Calculated properties

| Compound | Symmetry | Case | measured | Method | Calculated minimum direct band gap [eV] |
|---|---|---|---|---|---|
| chalcostibite copper antimony disulfide | Pnma, #62 | - | smallest direct gap 1.41 eV (orthorhombic chalcostibite, powder, UV-VIS-NIR diffuse reflectance) | sX-LDA | 1.476 |
| rhombohedral CdMgSTe(11-20) | R3m, #160 | 6.5 Å film | - | HISS+SOC | 2.831 |